DFT results

Formula & Symmetry & Method & Result & experiment \\
\hline
Fe₃Co₃Si₂ & R3m, No. 160 & r²SCAN & orientation-averaged linear CTE (1000 K) 9.9 ppm/°C; orientation-averaged linear CTE (1300 K) 10.1 ppm/°C & - \\
C40 TaSi2 & P6422 & r²SCAN & orientation-averaged linear CTE (100 K) 3.3 ppm/°C; orientation-averaged linear CTE (200 K) 6.1 ppm/°C; orientation-averaged linear CTE (300 K) 7.2 ppm/°C; orientation-averaged linear CTE (400 K) 7.6 ppm/°C; orientation-averaged linear CTE (500 K) 7.8 ppm/°C; orientation-averaged linear CTE (700 K) 8.0 ppm/°C & linear thermal expansion coefficient 8.9 10⁻⁶/K (293 to 1273 K) \\
alpha-Rh₂As & - & r²SCAN & orientation-averaged linear CTE (100 K) 5.0 ppm/°C; orientation-averaged linear CTE (200 K) 7.6 ppm/°C; orientation-averaged linear CTE (300 K) 8.3 ppm/°C; orientation-averaged linear CTE (400 K) 8.6 ppm/°C; orientation-averaged linear CTE (500 K) 8.8 ppm/°C; orientation-averaged linear CTE (700 K) 8.9 ppm/°C & - \\
zircon-type NbBO₄ & - & r²SCAN & orientation-averaged linear CTE (200 K) 2.3 ppm/°C; orientation-averaged linear CTE (300 K) 3.4 ppm/°C; orientation-averaged linear CTE (400 K) 4.2 ppm/°C; orientation-averaged linear CTE (500 K) 4.7 ppm/°C; orientation-averaged linear CTE (700 K) 5.2 ppm/°C; orientation-averaged linear CTE (1000 K) 5.6 ppm/°C & - \\
BaAu2S2 & I41/amd & r²SCAN+rVV10 & orientation-averaged linear CTE (100 K) 6.7 ppm/°C; orientation-averaged linear CTE (200 K) 8.7 ppm/°C; orientation-averaged linear CTE (300 K) 9.2 ppm/°C; orientation-averaged linear CTE (400 K) 9.4 ppm/°C; orientation-averaged linear CTE (500 K) 9.5 ppm/°C; orientation-averaged linear CTE (700 K) 9.6 ppm/°C & - \\
Bi₁₂GeO₂₀ & I23, No. 197 & r²SCAN & orientation-averaged linear CTE (100 K) 12.0 ppm/°C; orientation-averaged linear CTE (200 K) 14.9 ppm/°C; orientation-averaged linear CTE (300 K) 16.0 ppm/°C; orientation-averaged linear CTE (400 K) 16.5 ppm/°C; orientation-averaged linear CTE (500 K) 16.7 ppm/°C; orientation-averaged linear CTE (700 K) 17.0 ppm/°C & linear thermal expansion coefficient 16.8 10⁻⁶/K (295 K) \\
BeGeSb₂ & I-42d, No. 122 & r²SCAN+rVV10 & orientation-averaged linear CTE (1000 K) 7.8 ppm/°C; orientation-averaged linear CTE (1300 K) 7.9 ppm/°C & - \\
scheelite-type barium tungstate & - & r²SCAN & orientation-averaged linear CTE (100 K) 8.1 ppm/°C; orientation-averaged linear CTE (200 K) 10.6 ppm/°C; orientation-averaged linear CTE (300 K) 11.5 ppm/°C; orientation-averaged linear CTE (400 K) 11.9 ppm/°C; orientation-averaged linear CTE (500 K) 12.1 ppm/°C; orientation-averaged linear CTE (700 K) 12.4 ppm/°C & linear thermal expansion coefficient 5.1 10⁻⁶/K (single crystal, in the basal plane, 298.15 to 573.15 K) \\